r²SCAN predicts that AcH2F6 (C2/m, no. 12) has a total magnetic moment per atom of 0.1 μB/atom. r²SCAN+U gives Mn2OF3 (Cmcm, no. 63) an electron mass parallel to the b-axis of 0.32 m_e, an electron m* (∥ a) of 1.9 m_e and a conduction-band effective mass along c of 2.7 m_e. r²SCAN gives Zr3Rh2IrAl3 (P-62m, no. 189) a 4d orbital population per Zr atom (occupied states) of 2.9, a mean energy of the filled zirconium 4d states measured from the Fermi level of -2.48 eV, a 4d orbital population per Rh atom (occupied states) of 8.3, a mean energy of the filled rhodium 4d states measured from the Fermi level of -3.07 eV, a 5d orbital population per Ir atom (occupied states) of 8.1 and a mean energy of the filled iridium 5d states measured from the Fermi level of -3.25 eV. HSE06 with spin–orbit coupling predicts that p-type transport in Ni2In-type SrF2 (P63/mmc, no. 194) has a S (600 K, doping 1e+18 cm⁻³) of 794 μV/K, a S (600 K, doping 1e+19 cm⁻³) of 596 μV/K, a S (600 K, doping 1e+20 cm⁻³) of 399 μV/K and a S (600 K, doping 1e+21 cm⁻³) of 211 μV/K. HSE06 predicts that Cr3Te4 (C2/m, no. 12) has a calculated VBM–CBM gap of 0.0 eV. r²SCAN predicts that SrRh2Sn4 (Pnma, no. 62) has a density of electronic states at ε_F of 0.31 per eV per atom. r²SCAN+U predicts that Rb2MgCrF6 (I4/mmm, no. 139) has a heat of formation of -3.2 eV per atom. r²SCAN predicts that RhO (P42/mmc) has a 4d orbital population per Rh atom (occupied states) of 7.6, a mean energy of the filled rhodium 4d states measured from the Fermi level of -2.43 eV, a 2p orbital population per O atom (occupied states) of 4.8 and a mean energy of the filled oxygen 2p states measured from the Fermi level of -5.88 eV. r²SCAN predicts that PtCuZn3 (C2/c, no. 15) has an elastic modulus c44 of 45.6 GPa, an elastic modulus c55 of 32.5 GPa, an elastic modulus c66 of 54.7 GPa, an elastic modulus c15 of 26.0 GPa, an elastic modulus c25 of -25.8 GPa and an elastic modulus c35 of -8.3 GPa. HSE06 predicts that CaMnO3 (P6322, no. 182) has a calculated VBM–CBM gap of 4.1 eV. As measured, CaMnO3 (Pnma) has a band gap of 1.55 eV (onset of optical conductivity). r²SCAN gives a (100)-oriented surface of Ti2Ga3 (P4/m, no. 83) (outermost layer Ga, subsurface Ga and Ti) an electron work function of 4.6 eV. HSE06 predicts that Zn3Sb2 (C2/m, no. 12) has a calculated VBM–CBM gap of 0.0 eV. r²SCAN gives Sr2Au3Ga (Fmmm, no. 69) a V/N of 25 Å³ per atom. r²SCAN gives YSc2P3 (Immm, no. 71) an interband contribution to ε_2 at 3 eV of 11 and an interband contribution to ε_2 at 5 eV of 8.5. GW (G0W0 from r²SCAN) predicts that Zn2GeSiN4 (I-42m, no. 121) (-2% uniaxial strain along [001]) has a calculated E_g (direct) of 3.455 eV. LDA predicts that anti-NiAs-type NbN (+3.38% shear strain between [0001] and [1-100]) has a calculated VBM–CBM gap of 0.0 eV. Experimentally, unstrained NbN (Fm-3m) has a band gap of 0 eV (a metal, no gap). r²SCAN predicts that NiAu4Cd (P4/mmm, no. 123) has a softest optical mode frequency at q = 0 (negative if unstable) of 49.44 cm-1. G0W0 from r²SCAN predicts that rock-salt TiC (Fm-3m, no. 225) has a τ_e at 2 eV (G₀W₀) of 19.5 fs, an electron λ_inel (2 eV, G₀W₀) of 10.9 nm, an electron λ_inel (5 eV, G₀W₀) of 2.2 nm, a quasihole lifetime at 2 eV from one-shot GW of 16.9 fs and a G0W0 hole inelastic mean free path at 2 eV of 9.9 nm. r²SCAN gives SrZr(BO3)2 (R-3, no. 148) a √⟨u_c²⟩ of O at 298 K of 0.112 Å and an O RMS displacement ⊥ c at 298 K of 0.090 Å. r²SCAN shifted to the HSE06 gap predicts that Li3AlH6 (P21/c, no. 14) has a refractive index n (λ → ∞) of 1.89, an electronic part of the relative permittivity (ε_el) of 3.58, an index of refraction at 589 nm of 1.94, a Δn (long-wavelength limit) of 0.032, a refractive-index anisotropy at 589 nm of 0.036 and an Abbe number of 25. r²SCAN+rVV10 with HSE06 band edges predicts that a Zn vacancy (V_Zn) in sphalerite ZnTe (in the growth that favours it most) (remark: further charges may be stable) has a defect formation energy of the +2 charge state for E_F at the valence band edge of 2.19 eV, a defect formation energy of the -1 charge state for E_F at the valence band edge of 1.83 eV and a defect formation energy of the -2 charge state for E_F at the valence band edge of 2.53 eV. HSE06 predicts that a (100)-oriented surface of Fe2Co3Ni2 (C2/m, no. 12) (3.8 Å film) has an electronic density of states near the Fermi level (within about 0.2 eV) of 0.207 states/eV per atom, a spin polarization near the Fermi level of 8.66 % and a largest local magnetic moment (spin contribution) of 3.378 μB. r²SCAN gives Y2Mg2Pd3 (C2/m, no. 12) an interband contribution to ε_2 at 0.5 eV of 79, an interband contribution to ε_2 at 0.75 eV of 55, an interband contribution to ε_2 at 1 eV of 39, an interband contribution to ε_2 at 1.25 eV of 24, an interband contribution to ε_2 at 1.5 eV of 17 and an interband contribution to ε_2 at 2 eV of 10. r²SCAN predicts that the (10-10) surface of U2Ir3Zn (P63/mmc) has an electron work function of 4.2 eV. r²SCAN+U shifted to the HSE06 gap gives KVCl2F2 (Cmmm, no. 65) a refractive index n (λ → ∞) of 1.66, an electronic part of the relative permittivity (ε_el) of 2.75, an index of refraction at 589 nm of 1.69, a Δn (long-wavelength limit) of 0.153, a refractive-index anisotropy at 589 nm of 0.171 and an Abbe number of 22. r²SCAN predicts that LuCuS2 (P3m1, no. 156) has an effective mass of holes in the a–b plane of 0.61 m_e and a hole effective mass along [001] of 1.1 m_e. r²SCAN+U gives CuGaCrO4 (P4122, no. 91) an energy above the ground-state hull of 30 meV per atom and a density ρ of 5.79 g/cm3. r²SCAN+rVV10 with HSE06 band edges predicts that a tetragonal TaO2(100) contact on rhombohedral CuGaO2(11-20) (remark: this method failed a lab check: a barrier's change between two metals on one substrate) has a Schottky barrier height for electrons of 0.06 eV and a Schottky barrier height for holes of 2.39 eV. r²SCAN predicts that epsilon′-Mg54Ag17 has a hyperbolic window width of 0.00 eV and a mean interband ε″ (800–2500 nm) of 78. r²SCAN predicts that BaMgAgSn2 (I-4m2, no. 119) has an average Bader volume per Ba atom of 28.8 Å^3, an average Bader volume per Mg atom of 8.2 Å^3, an average Bader volume per Ag atom of 26.7 Å^3 and an average Bader volume per Sn atom of 38.2 Å^3. PBEsol on HSE06 bands with spin–orbit coupling predicts that KNa2Sb (R3m) has a μ_n (directional avg., T = 300 K) of 424.8 cm²/(V s), an ab-plane electron mobility μ_e at T = 300 K of 445.6 cm²/(V s), an electron mobility along the c axis at 300 K of 383.1 cm²/(V s), a p-type carrier mobility at 300 K (orientational average) of 27.91 cm²/(V s), an in-plane (ab) hole mobility at 300 K of 41.07 cm²/(V s) and a μ_h (∥ c, 300 K) of 1.580 cm²/(V s). HSE06 gives Ta5W2 (C2/m) (-0.5% biaxial strain in the (001) plane) a V/N of 17 Å³ per atom.